Calculated properties

| formula | symmetry | case | theory | remark | result | experimental value |
|---|---|---|---|---|---|---|
| BaSb2O4 | C2/m | at 300 K | r2SCAN+rVV10 | - | median velocity of phonons carrying heat along the worst-conducting direction 1.3 km s⁻¹; τ_median of heat carriers along the axis of smallest κ 20 ps | - |
| tetragonal YbCs₂Cl₄ | I4/mmm, No. 139 | +1.5% (001) biaxial strain, out-of-plane dimension fixed | HSE | - | softest optical mode frequency at q = 0 (negative if unstable) 26.50 cm-1 | - |
| NbAu2 | P6/mmm | V substituting for Nb, 1 in 9 | r²SCAN | doubtful | net spin magnetic moment per cell 1.506 Bohr magnetons | - |
| tetragonal ZnAu₂Sc | P4/mmm, No. 123 | - | r²SCAN | - | ρλ along the worst axis 12.6 ×10⁻¹⁶ Ω m² | - |
| PbSnTe2 | R-3m | at 300 K | r2SCAN+rVV10 | - | lattice thermal conductivity along the a axis 1.1 W/m·K; b-axis lattice thermal conductivity 1.1 W/m·K; κ_lat (c axis) 1.1 W/m·K | Pb0.5Sn0.5Te (alloy, Fm-3m): thermal conductivity = 0.77 W/(m K) (295 K, less the electrons' part) |
| tetragonal Mg₂GeSe₄ | I-42m, No. 121 | (101) slab, slab thickness = 10.5 Å | HSE | - | mean distance to the closest neighbouring atom 2.400 Å; film thickness (nucleus to nucleus) 9.264 Å; min. internuclear distance 2.284 Å | - |
| monoclinic RhCa₃C₄ | C2/m, No. 12 | - | r²SCAN | - | ωp 2.47 eV; RMS Fermi velocity 4.40 ×10⁵ m/s; λ × ρ0 37.0 ×10⁻¹⁶ Ω m²; plasma frequency along the direction where it is lowest 2.13 eV; largest principal plasma frequency 2.68 eV; ρλ product along the best axis 32.0 ×10⁻¹⁶ Ω m² | - |
| cubic Nb₈Sr₇BaO₂₄ | Pm-3m, No. 221 | - | r²SCAN | - | absorption cross section per unit volume of a small sphere in water from 400 to 700 nm 14 μm²/μm³; absorption cross section per unit volume of a small sphere in water from 700 to 1350 nm 52 μm²/μm³ | - |